Computed values

Compound  Symmetry  Method  Remark  Result  experiment
alpha-Sn  -  PET-OMAD-S (machine-learned potential)  -  ν_VRH 0.308; longitudinal wave speed cL in a polycrystal 3.424 km s⁻¹; transverse sound velocity vt of the polycrystalline aggregate 1.804 km s⁻¹; elastic-constant Debye temperature TD 184.0 K  Debye temperature = 210 K (gray, calorimetric, low-temperature limit); Sn (I41/amd): longitudinal speed of sound = 3380 m/s (293 K), transverse speed of sound = 1.67 km/s (polycrystal, 295 K); Sn (tetragonal, I41/amd): Poisson's ratio = 0.33 (298 K)
Hf5RuRh4  P4/mmm, No. 123  r2SCAN  -  C_abs/V of a small sphere in water (400–700 nm) 19 μm²/μm³; C_abs/V of a small sphere in water (700–1350 nm) 7.0 μm²/μm³  -
MgMn4Pd15  P4/mmm, No. 123  r2SCAN  -  mean atoms-in-molecules (AIM) basin volume for Mg 5.4 Å3; mean atoms-in-molecules (AIM) basin volume for Mn 10.8 Å3; mean atoms-in-molecules (AIM) basin volume for Pd 16.6 Å3  -
InGaTeSe  P3m1, No. 156  r2SCAN and r2SCAN+rVV10  -  high-frequency dielectric constant ε∞ 9.28; ionic part of the relative permittivity 2.74; refr. index 3.05; optical anisotropy Δn 0.083; normal-incidence reflectance below the band gap 0.256; electronic polarizability volume 20.9 Å³ per formula unit  -
C3H12Li2N6O7S  C2/c, No. 15  r2SCAN+rVV10  -  H 1s orbital occupancy per atom 0.5; VBM-referenced center of mass of the occupied H 1s partial DOS -7.13 eV; S 3p orbital occupancy per atom 1.2; VBM-referenced center of mass of the occupied S 3p partial DOS -5.89 eV  -
Pm-3m YbPd (110)/Fm-3m PbS (110)  -  r2SCAN+rVV10  this method failed a lab check: work of separation  ideal work of separation 1.52 J/m^2  -
half-Heusler GdNiBi  -  r2SCAN  -  G-modulus 51.8 GPa; Young's modulus 129 GPa; transverse contraction ratio 0.25; density 10.3 g/cc; B 85.4 GPa; universal anisotropy index A^U 0.36  -
Rb3BiPu2Se6  C2/m, No. 12  r2SCAN+rVV10  -  formation enthalpy -1.52 eV/atom  -